DFT results

## BaZnO2 [P3121], -1% uniaxial strain along [1-100]
rigid-ion Morse (force field) results
remark: without LO-TO splitting
top zone-centre optical mode: 722 cm⁻¹

## K4RuO5 [C2]
r2SCAN results
remark: has imaginary modes; without LO-TO splitting
top zone-centre optical mode: 764 cm⁻¹

## Sr2CaGaN3 [P4/mmm], [110], [001] shear strain component = +1.8%
SOGGA results
remark: without LO-TO splitting
top zone-centre optical mode: 806 cm⁻¹

## CsGdS2 [P63/mmc]
PET-OMat-S (machine-learned potential) results
remark: without LO-TO splitting
top zone-centre optical mode: 268 cm⁻¹

## CrVAsO6 [P42nm]
r²SCAN+U results
remark: without LO-TO splitting
top zone-centre optical mode: 810 cm⁻¹

## stillwellite-type PrGeBO5 [P31]
r2SCAN results
remark: without LO-TO splitting
top zone-centre optical mode: 1106 cm⁻¹

## Mg2SeTe [I-42d]
r2SCAN results
remark: without LO-TO splitting
top zone-centre optical mode: 305 cm⁻¹

## Fe(N2H5)2(SO4)2 [P-1]
r²SCAN+U+rVV10 results
remark: without LO-TO splitting
top zone-centre optical mode: 3456 cm⁻¹

## CaFe2O4-type BaDy2O4
r2SCAN results
remark: without LO-TO splitting
top zone-centre optical mode: 579 cm⁻¹

## 2H-Ge
optB88-vdW results
remark: without LO-TO splitting
top zone-centre optical mode: 273 cm⁻¹
experimental value: highest zone-centre phonon = 299 cm⁻¹ (4-layer polytype, powder, Raman)

## RbSrIrH6 [F-43m], same cell size and shape as CsSrIrH6
r2SCAN results
remark: without LO-TO splitting
top zone-centre optical mode: 2002 cm⁻¹

## L12 PtPd3 [Pm-3m], ε_biax = -3% in the (001) plane, all other strains zero
EAM (force field) results
remark: without LO-TO splitting
top zone-centre optical mode: 242 cm⁻¹